Compound  Symmetry  experiment  Method  Theoretical energy gap [eV]
molybdenum sulfide selenide  P6_3mc  MoSeS (P3m1): optical gap = 1.78 eV (film, 1 layer, 0 K, photoluminescence of the neutral exciton)  HSE06+D3  1.10